Crystal & Space group & System & Theory & Remark & top zone-centre optical mode [cm^-1] & expt. \\
\hline
Sr2AuZn3 & Imm2 & - & MACE-MPA-0 (machine-learned potential) & without LO-TO splitting & 131 & - \\
ZrV2Ru3 & P4/mmm & - & PET-MAD-S 1.6 (machine-learned potential) & without LO-TO splitting & 295 & - \\
In2Al3As5 & I-4m2 & on the lattice of Ga2Al3As5 & r2SCAN meta-GGA & without LO-TO splitting & 407 & - \\
NbO & Pm-3m & +3% biaxial strain in the (110) plane & r2SCAN meta-GGA & without LO-TO splitting & 468 & - \\
GaAlAsSb & P3m1 & - & PET-OMAD-S (machine-learned potential) & without LO-TO splitting & 319 & - \\
Cu7Ag & P4/mmm & - & r2SCAN meta-GGA & without LO-TO splitting & 241 & - \\
FePdRhGe & F-43m & - & DFT (PBEsol) & without LO-TO splitting & 202 & - \\
CsCu4P3 & R-3m & - & MACE-MPA-0 (machine-learned potential) & without LO-TO splitting & 303 & - \\
KSr(BH4)3 & Pna2_1 & - & r2SCAN meta-GGA & without LO-TO splitting & 2449 & - \\
Pb2SnO4 & P4_2/mbc & - & r2SCAN meta-GGA & without LO-TO splitting & 615 & - \\
SnGeO4 & Pmmm & +4.5% uniaxial strain along [100] & MACE-MPA-0 (machine-learned potential) & without LO-TO splitting & 797 & - \\
BaSrSe2O8 & R-3 & - & HSE06 hybrid DFT & without LO-TO splitting & 926 & - \\
CO2 & P42/mnm & at 3 GPa & HSE06+D3 & without LO-TO splitting & 2440 & CO2 (alpha-CO2 (cubic), Pa-3): highest zone-centre phonon = 2344 cm⁻¹ (film, 65 K, infrared transmission spectroscopy) \\
ZrGaIn2 & I4/mmm & - & PET-OMAD-S (machine-learned potential) & without LO-TO splitting & 186 & - \\
HfPtGe & P-62m & - & PET-MAD-S 1.6 (machine-learned potential) & without LO-TO splitting & 250 & - \\
CsCoS2 & Immm & - & r2SCAN meta-GGA & without LO-TO splitting & 395 & - \\
RuSn & Pm-3m & - & r2SCAN meta-GGA & without LO-TO splitting & 163 & - \\
Na2CdBr4 & Cmmm & - & DFT-LDA & without LO-TO splitting & 202 & - \\
CdGa2SiAs4 & I-42m & - & MACE-MPA-0 (machine-learned potential) & without LO-TO splitting & 344 & - \\
YRu2P2 & I4/mmm & on the lattice of ScRu2P2 & HSE06 hybrid DFT & without LO-TO splitting & 513 & - \\
Cu2TiO3 & Pmmn & - & r2SCAN+U+rVV10 & without LO-TO splitting & 854 & - \\
chalcopyrite CdGeAs2 & - & +1.2% shear strain between [001] and [110] & r2SCAN meta-GGA & without LO-TO splitting & 263 & unstrained CdGeAs2 (I-42d): highest zone-centre phonon = 273.7 cm⁻¹ (room-temperature micro-Raman) \\
ZrNb3C2P2 & P3m1 & - & MACE-MPA-0 (machine-learned potential) & without LO-TO splitting & 520 & - \\
EuMg2Au2 & I4/mmm & - & MACE-MPA-0 (machine-learned potential) & without LO-TO splitting & 265 & - \\